First-principles data

crystal  space group  case  lab value  functional  remark  result
zinc telluride  F-43m, no. 216  [001], [110] shear strain component = +2.25%  unstrained ZnTe (F-43m): electronic permittivity 7.28 (300 K), refractive index 3.1 (single crystal, at 590 nm)  r2SCAN meta-GGA  -  lowest zone-centre optic mode frequency (negative when imaginary) 173.8 cm⁻¹; relative permittivity ε$_{r}$ (electronic contribution, averaged over directions) 7.857; static refractive index n(0) averaged over directions 2.803
Li$_{5}$Ni$_{4}$FeO$_{10}$  C2/m, no. 12  -  -  HSE06 hybrid DFT  -  maximum absolute local magnetic moment on Fe (atomic-sphere integration) 4.01 μB; maximum absolute local magnetic moment on Ni (atomic-sphere integration) 0.87 μB; maximum absolute local magnetic moment on O (atomic-sphere integration) 0.34 μB
Gd on AlN(000-1)  -  -  -  r2SCAN with HSE06 band edges  this method failed its lab check; 4f levels left out  Schottky barrier Φ$_{n}$ 2.03 eV; Schottky barrier Φ$_{p}$ 3.58 eV
fluorite-type germanium oxide  -  -  GeO2 (P42/mnm): volume 9.26 Å³/atom (diffraction)  DFT (PBEsol)  -  volume per atom 9.1 Å^3/atom
NdIrSi$_{3}$  I4mm, no. 107  193Ir Mössbauer effect  -  r2SCAN meta-GGA  -  isomer shift (IS) at the Ir site relative to Ir metal 0.68 mm/s
Ta$_{12}$CrAl$_{5}$C$_{6}$  P-62m, no. 189  j: 0.84, double counting: fixed, bands: r2scan, kelvin: 600  -  r2SCAN+DMFT at 600 K with J = 0.84 eV and a fixed double counting  -  proportion of states on the magnetic ions at the poorer edge of the DMFT band gap, defined as 0 if the gap is absent or set by a broad band 0.00 %
PdCuAu  I4mm, no. 107  -  -  r2SCAN meta-GGA  -  orbital-resolved DOS at E$_{F}$ for Pd 4d (eV⁻¹ per Pd atom) 0.28; orbital-resolved DOS at E$_{F}$ for Cu 3d (eV⁻¹ per Cu atom) 0.13; orbital-resolved DOS at E$_{F}$ for Au 5d (eV⁻¹ per Au atom) 0.086
Ni$_{3}$Si$_{0.25}$Ga$_{0.75}$  Pm-3m, no. 221  disordered solid solution  -  r2SCAN meta-GGA  -  ΔH$_{f}$ -0.32 eV atom⁻¹
copper tantalum sulfide (100) (P-43m) on CZTS (001) (I-4)  -  -  -  r2SCAN+rVV10 with HSE06 band edges  -  VBO (film relative to the substrate) -1.18 eV; CBO (film relative to the substrate) 0.34 eV
BaPdZnSn2  P4/nmm  -  -  r2SCAN meta-GGA  -  calculated band gap in the presence of spin-orbit coupling 0.00 eV
Sc12Co6Al  Im-3  -  -  r2SCAN meta-GGA  -  magnetic ordering (Curie) temperature 210 K; magnetic transition temperature (MFA) 307 K; Curie–Weiss temperature 307 K
InSe$_{3}$  P1, no. 1  for T = 600 K  -  r2SCAN+rVV10  -  median free path of the heat carriers 6.7 nm; median velocity of the phonons responsible for heat conduction 1.5 km s⁻¹; median phonon scattering time for heat-carrying modes 3.9 ps
magnesium dimolybdate  P2$_{1}$/c, no. 14  -  -  r2SCAN+U  -  G-modulus 18 GPa; elastic modulus 45 GPa
Y$_{4}$RhPd$_{3}$  Pmm2, no. 25  -  -  r2SCAN meta-GGA  -  stiffness matrix element C$_{44}$ 42.0 GPa; stiffness matrix element C$_{55}$ 25.0 GPa; stiffness matrix element C$_{66}$ 38.0 GPa
lithium strontium aluminum fluoride  P-31c, no. 163  -  -  r2SCAN meta-GGA  -  √⟨u_c²⟩ of Li at 298 K 0.139 Å; √⟨u_⊥c²⟩ of Li at 298 K 0.116 Å; √⟨u_c²⟩ of Sr at 298 K 0.082 Å; √⟨u_⊥c²⟩ of Sr at 298 K 0.106 Å; √⟨u_c²⟩ of Al at 298 K 0.096 Å; √⟨u_⊥c²⟩ of Al at 298 K 0.088 Å
CaMnRuSi$_{2}$  I-4m2, no. 119  (100) face, 4.0 Å thick film  -  PBEsol+DMFT  -  largest long-lived d-shell local moment in the paramagnetic state 3.667 μB; largest instantaneous d-shell moment m$_{inst}$ 3.779 μB